DFT results

## BeZnS2 [P-4m2], -0.5% uniaxial strain along [100]
PBEsol results
computed Eg: 2.88 eV

## Na2AgBr3 [P-3m1]
HSE06 results
computed lowest direct bandgap: 3.83 eV

## C [Fd-3m, No. 227], -0.8% equibiaxial strain in (001)
GFN1-xTB (tight binding) results
computed Eg: 5.95 eV
observed: unstrained C (diamond, Fd-3m): band gap 5.47 eV (300 K)

## GePN3 [C2/c, No. 15]
r2SCAN+rVV10 results
volume: 10.1 A^3/atom

## PdZnPb2O6 [R3, No. 146]
r2SCAN results
direction-averaged hole mass mh (harmonic mean): 1.710 mₑ

## Pb3WO6 [Pc, No. 7]
HSE06 results
computed lowest direct bandgap: 3.46 eV

## La2RuCuH2 [R3m, No. 160]
r2SCAN results
calculated density: 6.66 g/cm³
energy relative to competing phases: 118 meV/atom
cohesion energy: 4.13 eV/atom
DOS at EF: 0.34 per eV per atom

## Cs12Sn2Sb6O [P-3m1, No. 164]
r2SCAN+rVV10 results
maximum zone-center phonon frequency without the nonanalytic correction: 222 cm^-1
frequency ω of the phonon with the highest Raman intensity: 149 cm^-1
differential Raman cross-section per unit volume of the most intense peak above 50 cm⁻¹: 2854.6 10⁻⁹ per cm and steradian
Raman efficiency summed over all non-longitudinal modes above 50 cm⁻¹: 10652.0 10⁻⁹ per cm and steradian
area fraction of the strongest peak in the Raman spectrum: 27 %

## RbGdS2 [R-3m, No. 166]
r2SCAN results
maximum magnetic moment on an individual atom: 6.97 μB
magnetic polarization J: 0.00 T
lowest energy among non-FM spin configurations, referenced to FM: -2 meV per magnetic atom

## zinc-blende CdS [F-43m]
PBE results
volume: 26.1 A^3/atom
observed: volume 24.81 Å³/atom (diffraction)

## LaFe3Ni2 [P6/mmm]
r2SCAN results
maximum magnetic moment on an individual atom: 2.85 μB
magnetic polarization J: 1.10 T
magnitude of the spin polarisation of the Fermi-level density of states: 65 %
lowest energy among non-FM spin configurations, referenced to FM: 21 meV per magnetic atom

## monoclinic Ga2O3
r2SCAN+rVV10 results
calculated density: 5.98 g/cm³
energy relative to competing phases: -367 meV/atom
cohesion energy: 5.07 eV/atom
observed: density 5.95 g/cm³ (β), cohesive energy 4.9031 eV per atom (β, monoclinic, 0 K)

## CoSO4 [Pnma]
r2SCAN+U+rVV10 results
calculated density: 3.82 g/cm³
energy relative to competing phases: -213 meV/atom
observed: density 3.71 g/cm³ (H0_9 type)

## Ru2Al3 [I4/mmm, No. 139], at the lattice parameters of W2Al3
PBEsol results
electron-phonon resistivity at 300 K: 14.3 μΩ-cm

## Y3MgTl2 [P-3m1, No. 164]
PBEsol results
volume: 25.9 A^3/atom

## U4ZrN5 [I4/m, No. 87]
r2SCAN results
calculated density: 13.08 g/cm³
energy relative to competing phases: 30 meV/atom
cohesion energy: 6.74 eV/atom
DOS at EF: 0.66 per eV per atom

## As2O3Te2Cl8 [P-43m]
r2SCAN+rVV10 results
principal EFG component Vzz at As: -29.23 10²¹ V/m²
As quadrupolar asymmetry parameter ηQ: 0.00
nuclear quadrupole resonance frequency of arsenic-75: 109.9 MHz
arsenic-75 nuclear quadrupole coupling: 219.8 MHz

## Na3NbSe4 [C2, No. 5]
r2SCAN+rVV10 results
calculated density: 4.10 g/cm³
energy relative to competing phases: -48 meV/atom
cohesion energy: 3.78 eV/atom

## ScSbTe3 [P2/m, No. 10], 2D sheet, 3-layer stack
PBE+D3(BJ) results
cleavage energy Ecl: 0.42 J/m²

## TiMo3CN3 [P3m1, No. 156]
LDA results
formation energy: -1.17 eV/atom

## SrCuN [P42/mmc], element: Cu
r2SCAN results
average screening contribution to the Cu 2p3/2 shift: 0.28 eV

## Rb2Sn2O3 [R-3m, No. 166]
HSE06 results
computed lowest direct bandgap: 1.74 eV

## CeNi2 [I4/mmm], element: Ni
r2SCAN, initial state alone results
average nickel 2p3/2 XPS binding energy (initial-state estimate): 852.67 eV
initial-state ΔEB of Ni 2p3/2 (max − min over sites): 0.27 eV

## tetragonal Mo2B [I4/mcm]
a learned potential results
energy of the lowest competing structure from a structure search relative to this crystal (both relaxed with an MLIP only): -3 meV/atom